DFT results

Calculations on Ca2LaNi4Ga2 [#12] with r2SCAN yield an avg. Bader charge (Ca) of 1.30 e, an avg. Bader charge (La) of 1.37 e, an avg. Bader charge (Ni) of -0.80 e and an avg. Bader charge (Ga) of -0.39 e.

With r2SCAN, we obtain for MgZr2B4C [R-3m] an average volume per atom of 10.9 A^3/atom.

With r²SCAN+rVV10 with HSE06 band edges, we obtain for BaMg2Sb2(0001) on WS2(0001) a valence band offset Ev(BaMg2Sb2) − Ev(WS2) of 1.16 eV and a conduction band offset Ec(BaMg2Sb2) − Ec(WS2) of 0.82 eV.

Calculations on RbZn4P3 [#123] (T = 300 K) with r2SCAN yield a third-order anharmonic force in classically sampled thermal configurations as a percent of the harmonic force of 25, a Γ_4ph as a percentage of Γ_total for heat-carrying phonons of 17 and a percentage of lattice thermal conductivity from wave-like tunnelling of 8.

Calculations on Rb2NaUCl8 [#10] with r²SCAN+U yield a distance to the convex hull of 92 meV per atom and a crystallographic density Dx of 2.67 g/cc.

Calculations on the (110) surface of Mg2ZnN2 [#139] (outermost layer Mg2ZnN2, subsurface Mg2ZnN2, from the bulk band edges) with r2SCAN yield a surface IP of 4.36 eV.

With r2SCAN, we obtain for HfPdCuIn [#216] a C11 of 171 GPa, a C12 of 137 GPa and a C44 of 78.9 GPa.

With r²SCAN with spin–orbit coupling, we obtain for V4Fe3Ru [P4/mmm] an orbital contribution to the V magnetic moment with spins oriented along the c axis of -0.019 Bohr magnetons and a V orbital moment for magnetization along the a axis of -0.019 Bohr magnetons.

With HSE06, we obtain for a P_S center in Bi2AsS2 [#12] (4i Wyckoff site with reduced coordinates (0.47, 0, 0.76)) an acceptor level (-/0) above Ev of 0.00 eV and an acceptor level (-/0) below Ec of 0.68 eV.

With r²SCAN+rVV10, we obtain for AlGaN2(010)/Rh(100) (remark: this method missed its lab check) an electronic contribution to the film's out-of-plane dielectric constant of 4.76.

Calculations on HoYRu2B4 [#38] with r2SCAN yield a crystallographic density Dx of 7.19 g/cc, an E_compound − E_competing phases of 253 meV per atom and a total DOS at the Fermi energy of 0.22 per eV per atom.

With MS2, we obtain for rhombohedral titanium trifluoride [#167] an average volume per atom of 15.0 A^3/atom. Experimentally, it has a volume of 14.53 Å³/atom (diffraction).